crystal & symmetry & case & method & result & measured \\
\hline
tetragonal MgAgSb & P4/nmm & - & r²SCAN & V/N 22.9 Å^3/atom & MgAgSb (I-4c2): volume 22.27 Å³/atom (diffraction) \\
KSn2I5 & Ima2 & - & r2SCAN+rVV10 & density ρ 4.99 g/cm3; atomisation energy per atom 2.71 eV per atom & - \\
LaIr3Al2 & P6/mmm & - & PBE & V/N 17.8 Å^3/atom & - \\
Zn3SSeTe & Imm2 & - & LAK & calculated lowest direct band-gap energy E$_{dir}$ 2.026 eV & - \\
trigonal Cs$_2$Na$_6$Pd & P-3m1 & - & r2SCAN+rVV10 & V/N 46.9 Å^3/atom & - \\
MgPtSn & P63mc & - & r²SCAN & flat-surface absorptance averaged over the solar spectrum 33 %; localized surface plasmon resonance quality factor −ε$_1$/ε$_2$ at 633 nm 0.76; 633 nm reflectivity 56 %; visible light transmittance of a film 10 nm thick 38 %; reflectivity difference ΔR between polarisations at λ = 633 nm 24 points & - \\
tetragonal Ta$_2$AgAl$_5$ & P4/mmm & - & PBEsol & formation energy per atom -0.10 eV per atom & - \\
triclinic Li$_{10}$Be$_2$O$_7$ & P-1 & - & PBE & formation energy per atom -2.01 eV per atom & - \\
AlAs & - & under biaxial strain of +0.8% in the (111) plane & r²SCAN & V/N 23.1 Å^3/atom & unstrained AlAs (F-43m): volume 22.67 Å³/atom (diffraction) \\
hexagonal LiF & P6$_3$/mmc & - & r²SCAN & shear modulus 53 GPa; Young's modulus (Y) 130 GPa & LiF (Fm-3m): shear modulus 49.1 GPa (298 K, ultrasonic pulse superposition), Young's modulus 110 GPa \\
antiperovskite La$_3$AlC & - & - & PBE & density ρ 5.37 g/cm3; ΔE vs. competing phases 54 meV atom⁻¹; atomisation energy per atom 4.98 eV per atom; electronic density of states at the Fermi level N(E$_F$) 0.79 per eV per atom & - \\
FePO4 & I-4 & - & PET-OMat, quasi-harmonic to first order (on a structure that the potential relaxed and DFT didn't) & direction-averaged linear CTE at 300 K (MLIP) -1.6 ppm/°C; MLIP-predicted coefficient of thermal expansion α$_a$ at 300 K -35.4 ppm/°C; linear thermal expansion coefficient along the b axis at 300 K from a machine-learned potential -35.4 ppm/°C; α$_c$ (300 K, MLIP) 66.1 ppm/°C & - \\